Calculated properties

With DFT-PBE, we obtain for ScInSn (I41/amd, No. 141) a mean atomic volume of 23.4 Å³/atom.
With DFT-r2SCAN, we obtain for Sr3Nb4O12 (P4/mmm, No. 123) a mean atomic volume of 13.5 Å³/atom.
When unstrained CaO (Fm-3m) is measured, the volume is 13.92 Å³/atom (300 K, diffraction). Calculations on rock-salt CaO (Fm-3m) (+3% uniaxial strain along [001]) with PET-MAD-S 1.6+D3(BJ) (machine-learned potential) yield a mean atomic volume of 13.9 Å³/atom.
With DFT-PBE, we obtain for HfMoSi4 (P4/mmm) a mean atomic volume of 14.9 Å³/atom.
With r2SCAN+U, we obtain for TiV2O7 (P21/m) a mean atomic volume of 11.7 Å³/atom.
With PET-OMAD-S (machine-learned potential), we obtain for In2GaP3 (I-4m2, No. 119) a mean atomic volume of 23.6 Å³/atom.
Measurements on unstrained Mg2Si (Fm-3m) find a volume of 21.34 Å³/atom (diffraction). With DFT-PBE, we obtain for Mg2Si (Fm-3m) (-1.2% uniaxial strain along [111]) a mean atomic volume of 21.5 Å³/atom.
With DFT-r2SCAN, we obtain for Na2MnO2 (Cccm) a mean atomic volume of 13.4 Å³/atom.
Measurements on K3AuO (Pm-3m) find a volume of 28.78 Å³/atom (diffraction). Calculations on antiperovskite K3AuO with DFT-PBE yield a mean atomic volume of 30.2 Å³/atom.
Experimentally, DyAuGe (P63mc) has a volume of 20.46 Å³/atom (diffraction). Calculations on DyAuGe (P63mc, No. 186) with DFT-r2SCAN yield a mean atomic volume of 20.7 Å³/atom.
In experiments on unstrained CsAu (Pm-3m), the volume is 38.71 Å³/atom (diffraction). Calculations on CsAu (Pm-3m, No. 221) ((110) biaxial strain, ε = +2.4%) with AM05 yield a mean atomic volume of 38.3 Å³/atom.
With r2SCAN+rVV10, we obtain for TiNF (Pmmn) a mean atomic volume of 11.4 Å³/atom.
In experiments on BaS (Fm-3m), the volume is 32.58 Å³/atom (diffraction). Calculations on rock-salt BaS with DFT-PBEsol yield a mean atomic volume of 31.7 Å³/atom.
Calculations on Li3GdSb2 (P-3m1, No. 164) with DFT-PBE yield a mean atomic volume of 21.7 Å³/atom.
Calculations on Sr3GdMn2O8 (Amm2, No. 38) with DFT-r2SCAN yield a mean atomic volume of 12.8 Å³/atom.
With DFT-r2SCAN, we obtain for CaNiSn (P21/c, No. 14) a mean atomic volume of 22.4 Å³/atom.
With DFT-r2SCAN, we obtain for Y2RhH2 (I4/mmm, No. 139) a mean atomic volume of 15.0 Å³/atom.
With DFT-r2SCAN, we obtain for Bi2Be2O5 (C2/c, No. 15) a mean atomic volume of 11.7 Å³/atom.
With DFT-PBEsol, we obtain for B2 CoAl (Pm-3m) a mean atomic volume of 11.2 Å³/atom.
Calculations on YSCl (Pnma, No. 62) with r2SCAN+D4 yield a mean atomic volume of 23.8 Å³/atom.
Calculations on HgCdBr4 (I-4, No. 82) with HSE06+D3 yield a mean atomic volume of 32.0 Å³/atom.
With r2SCAN+U, we obtain for Sr4FeO5 (P21/m, No. 11) a mean atomic volume of 16.4 Å³/atom.
With PET-OMAD-S (machine-learned potential), we obtain for LaNi2Si2 (I4/mmm, No. 139) a mean atomic volume of 15.8 Å³/atom.
Measurements on CuInO2 (R-3m) at ambient pressure find a volume of 13.60 Å³/atom (diffraction). With DFT-PBEsol, we obtain for 2H-CuInO2 (P63/mmc, No. 194) (pressurized to 8 GPa) a mean atomic volume of 12.9 Å³/atom.
Calculations on MgZnO2 (I41/amd, No. 141) with rigid-ion Morse (force field) yield a mean atomic volume of 9.3 Å³/atom.
When PbCN2 (Pna21) is measured, the volume is 15.75 Å³/atom (diffraction). Calculations on PbCN2 (R-3m, No. 166) with DFT (LDA) yield a mean atomic volume of 16.1 Å³/atom.
In the lab, CdS (P63mc) shows a volume of 25.12 Å³/atom (diffraction). With HSEsol, we obtain for wurtzite CdS a mean atomic volume of 24.6 Å³/atom.
Measurements on Na2O2 (P-62m) find a volume of 12.48 Å³/atom (diffraction). Calculations on Na2O2 (P63/mmc, No. 194) with DFT-r2SCAN yield a mean atomic volume of 12.2 Å³/atom.
Calculations on GdFeO3-type BiMnO3 with r2SCAN+U+rVV10 yield a mean atomic volume of 12.0 Å³/atom.
With PET-OMAD-S (machine-learned potential), we obtain for Mg6GaSb (Pmm2, No. 25) a mean atomic volume of 21.6 Å³/atom.
With PET-MAD-S 1.6 (machine-learned potential), we obtain for ZrWN (P4/nmm) a mean atomic volume of 14.2 Å³/atom.
With DFT-r2SCAN, we obtain for SrCuTaS4 (I222, No. 23) a mean atomic volume of 23.8 Å³/atom.